First-principles data

tantalum titanium niobium silicide (TaTiNb4Si4) (space group P4/m, no. 83), biaxially strained by +0.5% in the (001) plane
functional: SevenNet-0 (machine-learned potential)
strain energy per atom: 0.524 meV/atom
average in-plane normal stress (+ tensile, − compressive): 1.032 GPa

LaAu5 intermetallic (space group F-43m, no. 216)
functional: PET-MAD-S 1.6 (machine-learned potential)
K_0: 111 GPa

wurtzite-stannite Cu2MgSiSe4
functional: r²SCAN
largest longitudinal piezoelectric stress constant: 0.23 C m⁻²
maximum longitudinal piezoelectric coefficient d_33*: 3.0 pC/N
max. shear d coefficient: 4.1 pC/N
magnitude of the piezoelectric charge constant under hydrostatic pressure: 0.2 pC/N
maximum g_33 over all directions: 35.7 mV m/N
max. coupling kt²: 0.5 %

yttrium gold arsenide (YAu2As2) (space group P-3m1, no. 164)
functional: OFR2
density of states within about 0.2 eV of the Fermi energy: 0.278 states/eV per atom

HfCoPdGa intermetallic (space group F-43m, no. 216)
functional: r²SCAN
DOS at the Fermi level (SOC included): 0.33 per eV per atom

iron nickel arsenide (FeNi3As2) (space group P-1, no. 2)
functional: r²SCAN
ΔH_f: -0.15 eV per atom

TaNi2 on CdS(0001)
functional: r2SCAN with HSE06 band edges
remark: this method failed its lab check
Φ_Bn: 0.27 eV
Φ_Bp: 1.89 eV

BaAl2S4, (100) film, about 8 Å thick (on the ordered crystal's own axes), with Se for the outermost S
functional: r²SCAN
calculated smallest direct gap: 3.664 eV

Ir3Ga5 intermetallic (space group P-4n2, no. 118)
functional: r²SCAN
crystal density: 12.74 g/cc
formation energy with respect to competing phases: -33 meV/atom
cohesive energy: 4.96 eV per atom
DOS at the Fermi level: 0.07 per eV per atom

magnesium silver fluoride (Mg2AgF5) (space group Cmcm, no. 63)
functional: GGA-PBEsol
V/N: 12.5 Å³ per atom

magnesium thorium iodide (MgThI6) (space group P-31m, no. 162)
functional: r2SCAN+D3(BJ)
V/N: 43.3 Å³ per atom

HfMoGa2 intermetallic (space group Pnma, no. 62)
functional: r²SCAN
reflectance dip wavelength: 530 nm
dip reflectivity R_dip: 48 %

InGa5P5Sb (space group P3m1), +2.4% biaxial strain in the (0001) plane
functional: GGA-PBEsol
lowest Γ-point phonon frequency excluding acoustic modes (imaginary reported as negative): 35.86 cm^-1

yttrium iridium carbide (Y3IrC4) (space group C2/m, no. 12)
functional: r²SCAN
Drude plasma frequency: 2.90 eV
rms Fermi velocity ⟨v_F²⟩^(1/2): 4.57 ×10⁵ m/s
electrical resistivity times electron MFP: 28.2 ×10⁻¹⁶ Ω m²
minimum unscreened plasma frequency: 1.97 eV
largest principal value of ω_p: 3.78 eV
ρ_0λ along the best axis: 17.9 ×10⁻¹⁶ Ω m²

calcium zinc germanide (Ca2Zn5Ge) (space group Cmcm, no. 63)
functional: r²SCAN
spectral reflectance R(λ) at 450 nm: 55 %
spectral reflectance R(λ) at 550 nm: 58 %
spectral reflectance R(λ) at 633 nm: 57 %
spectral reflectance R(λ) at 650 nm: 58 %

CsAgPS3 (space group C2/m, no. 12)
functional: r2SCAN+rVV10
formation energy relative to the convex hull: 27 meV/atom
cohesive energy: 3.51 eV per atom
crystal density: 3.73 g/cc

aluminium nitride (AlN), Cr_i diffusion, q = +3, unpaired electrons: 3
functional: RPA+ on r2SCAN's orbitals
remark: this method missed its lab check
energy barrier for diffusion within the (0 0 1) plane: 2.47 eV

Hf5Co2Au (space group I4/mcm)
functional: r²SCAN
DOS at the Fermi level (SOC included): 0.83 per eV per atom

magnesium mercury oxide (MgHgO2) (space group R-3m, no. 166), N_O, host decomposition products as atomic reservoirs
functional: r2SCAN with HSE06 band edges
E_form (E_F at midgap): 4.88 eV

UAuGe (space group P63/mmc)
functional: r²SCAN
density of electronic states at ε_F: 0.88 per eV per atom

Mg10PtBi4 (space group I4/m)
functional: r2SCAN+rVV10
modulus of rigidity (G): 25.5 GPa
Young modulus: 63.8 GPa
Poisson coefficient: 0.25
crystal density: 5.33 g/cc
bulk modulus: 42.6 GPa
universal anisotropy index A^U: 0.10

alpha-nickel diphosphate
functional: r2SCAN+U
shortest P–O distance: 1.50 Å
shortest Ni–O distance: 1.97 Å

K2Zn3(SeO3)4 (space group C2/c, no. 15)
functional: r2SCAN shifted to the HSE06 gap
optical absorption edge at 1 μm⁻¹ (direct transitions only): 5.72 eV
calculated blueshift of the absorption onset from the bandgap: 0.03 eV
optical absorption edge at 10 μm⁻¹ (direct transitions only): 5.96 eV
direct absorption coefficient at 589 nm: 0.00 per μm
ideal solar conversion efficiency of a 0.5 micron thick PV cell without phonon-assisted absorption: 0.0 %

In4NAs2Bi (space group R3m, no. 160)
functional: r²SCAN
V/N: 27.1 Å³ per atom

Ti2Mo2C3 (space group C2/m), +2.25% biaxial strain in the (001) plane
functional: PET-OMat-S (machine-learned potential)
lowest Γ-point phonon frequency excluding acoustic modes (imaginary reported as negative): 189.8 cm^-1

CoZnAs (space group P4/nmm)
functional: r²SCAN
optical dielectric constant (real part, 633 nm): 8.0
ε_2 at 633 nm: 12

Li4RhIrO6 (space group C2), 193Ir Mössbauer spectrum
functional: r²SCAN
iridium isomer shift referenced to metallic iridium: -0.35 mm/s

Rb2CuFe(CN)6 (space group I4/mmm)
functional: r²SCAN
V/N: 17.1 Å³ per atom
expt.: Rb2CuFe(CN)6 (Fm-3m): volume 15.53 Å³/atom (diffraction)

bismuth selenide (Bi3Se4) (space group R-3m, no. 166)
functional: PBEsol+SOC
superconducting gap Δ: 0.37 meV
relative spread of SC gap values: 19 %
London magnetic penetration depth: 85 nm
coherence length in the superconducting state: 170 nm
γ (with electron-phonon mass enhancement): 11 mJ/(K² mol of formula units)
DOS at E_F summed over both spin channels: 0.38 per eV per atom

As2OS2 (space group P1, no. 1)
functional: PBEsol+D3(BJ)
remark: doubtful: it relaxed to a cell whose proportions differ from the given one's by over 8%
effective mass of electrons: 0.12 m₀

CaPdSeO6 (space group P312, no. 149), temperature: 600 K
functional: r²SCAN
3rd-order/2nd-order force ratio in percent for thermal displacements with classical statistics: 18
% of heat-carrying phonon scattering from 4ph processes: 8
wave-like tunneling share of κ_L in percent: 4

Y2Ir2Ga intermetallic (space group Immm, no. 71)
functional: r²SCAN
C44: 19.7 GPa
C55: 35.2 GPa
C66: 63.0 GPa